DFT results

Formula & Symmetry & System & Method & Calculated band gap [eV] & expt. \\
\hline
NaNO2 & Imm2 & +1% biaxial strain in the (010) plane & PBEsol & 2.40 & unstrained NaNO2 (Imm2): optical gap 3.14 eV (293 K) \\
Th2(CN2)N2 & P-3m1 & - & HSE06 & 3.14 & - \\
AgMgVO4 & Cmcm & - & HSE06 & 3.64 & - \\
cubic Mg2Sn & - & - & revPBE & 0.00 & band gap 0.21 eV (antifluorite, 298 K) \\
Ti4S3Se3Te2 & Pm & on the lattice of Mo4S3Se3Te2 & LDA & 0.00 & - \\
CaI2 & P-3m1 & - & r2SCAN+rVV10 & 3.91 & band gap 6.0 eV \\
Nb2Ni3S8 & Pbam & - & r2SCAN & 0.48 & - \\
LaSeF & P63/mmc & - & DD-r2SCANH with spin-orbit coupling & 2.96 & band gap 2.81 eV (powder, diffuse reflectance) \\